DFT results

Task: estimate the DFT (r2SCAN) result for M'-gadolinium tantalate.
Answer: magnetic moment 0.00 Bohr magnetons per atom
When GdTaO4 (C2/c) is measured, the saturation moment per atom is 1.147 μB (powder, saturating magnetisation at 2 K and 9 T).

Task: estimate the PBEsol+SOC result for Co2PtNi [P4/mmm, #123].
Answer: magnetic moment 1.13 Bohr magnetons per atom

Task: estimate the r2SCAN+U+rVV10 result for Ti3GeO8 [C222].
Answer: magnetic moment 0.00 Bohr magnetons per atom

Q: What does r2SCAN+D3(BJ)+SOC give for Hf2VSe6 [R-3, #148]?
A: The magnetic moment is 0.13 Bohr magnetons per atom.

Task: estimate the r2SCAN+rVV10 result for GaSi2Se [P-3m1].
Answer: magnetic moment 0.00 Bohr magnetons per atom

Task: estimate the PBE0 result for ZrSiO4 (zirconium orthosilicate) [I4_1/amd, #141].
Answer: magnetic moment 0.00 Bohr magnetons per atom

Q: What does DFT (r2SCAN) give for Ba4Ir6O19 [I23]?
A: The magnetic moment is 0.00 Bohr magnetons per atom.

Task: estimate the mBEEF result for TaFe2Ni [P4/mmm, #123] (at 2.5 gigapascals).
Answer: magnetic moment 0.70 Bohr magnetons per atom

Q: What does AM05 give for Sr2NiO3Cl [P4/nmm]?
A: The magnetic moment is 0.12 Bohr magnetons per atom.

Task: estimate the DFT (r2SCAN) result for Hf6FeAl2 [P-62m, #189].
Answer: magnetic moment 0.00 Bohr magnetons per atom

Q: What does r2SCAN-L give for OsHBr6 [C2/m, #12] (at 2 gigapascals)?
A: The magnetic moment is 0.00 Bohr magnetons per atom.

Q: What does DFT (r2SCAN) give for V2Si2O7 [P-1, #2]?
A: The magnetic moment is 0.00 Bohr magnetons per atom.

Task: estimate the DFT (r2SCAN) result for ScCoSb [P-62m].
Answer: magnetic moment 0.00 Bohr magnetons per atom

Q: What does DFT (r2SCAN) give for Ti6In2CO [Fm-3m, #225]?
A: The magnetic moment is 0.00 Bohr magnetons per atom.

Q: What does rVV10 give for TiSTe [P-6m2, #187]?
A: The magnetic moment is 0.03 Bohr magnetons per atom.

Task: estimate the r2SCAN+rVV10 result for EuSb2F12 [C2, #5].
Answer: magnetic moment 0.46 Bohr magnetons per atom

Task: estimate the r2SCAN+rVV10 result for ordered AlTe0.5S2.5 [Pmc2_1, #26].
Answer: magnetic moment 0.00 Bohr magnetons per atom

Task: estimate the DFT (r2SCAN) result for Cu5Cl7 [P-1].
Answer: magnetic moment 0.17 Bohr magnetons per atom

Q: What does HSEsol give for ZnCuSn2O6 [R3, #146]?
A: The magnetic moment is 0.10 Bohr magnetons per atom.

Task: estimate the DFT (r2SCAN) result for CoPd5 [P-62m].
Answer: magnetic moment 0.66 Bohr magnetons per atom

Q: What does DFT (r2SCAN) give for Sc2Zr3Fe2 [C2/m]?
A: The magnetic moment is 0.00 Bohr magnetons per atom.

Q: What does DFT (r2SCAN) give for CoNi2Pt [I4/mmm, #139]?
A: The magnetic moment is 0.97 Bohr magnetons per atom.

Task: estimate the DFT (r2SCAN) result for Y3ScMg6 [P2_1/m, #11].
Answer: magnetic moment 0.05 Bohr magnetons per atom

Task: estimate the DFT (r2SCAN) result for ZrWB4 [P6/mmm, #191].
Answer: magnetic moment 0.00 Bohr magnetons per atom

Task: estimate the DFT (r2SCAN) result for ScZr5Al3 [P63/mcm].
Answer: magnetic moment 0.11 Bohr magnetons per atom

Q: What does DFT (r2SCAN) give for Hf2TiCu2Zn5 [P4/mbm, #127]?
A: The magnetic moment is 0.11 Bohr magnetons per atom.

Task: estimate the DFT (r2SCAN) result for Sc3Mn2Ge3 [P6_3/mcm, #193].
Answer: magnetic moment 0.00 Bohr magnetons per atom

Task: estimate the AM05 result for hexagonal close-packed terbium metal (remark: 4f moments left out).
Answer: magnetic moment 0.00 Bohr magnetons per atom
When Tb (P63/mmc) is measured, the saturation moment per atom is 9.34 μB (hcp, 0 K).

Task: estimate the DFT (r2SCAN) result for Ca2RuSbO6 [P2_1/c, #14].
Answer: magnetic moment 0.00 Bohr magnetons per atom

Q: What does optB88-vdW give for full-Heusler CrCo2Al (biaxially strained by +2% in the (001) plane)?
A: The magnetic moment is 0.75 Bohr magnetons per atom.
In the lab, unstrained CrCo2Al (Fm-3m) shows a saturation moment per atom of 0.388 μB (ground state).

Q: What does r2SCAN+rVV10 give for CsNa2AuS2 [Pnnm, #58]?
A: The magnetic moment is 0.00 Bohr magnetons per atom.

Task: estimate the DFT-PBEsol result for NbVO4 [Pmc2_1, #26].
Answer: magnetic moment 0.33 Bohr magnetons per atom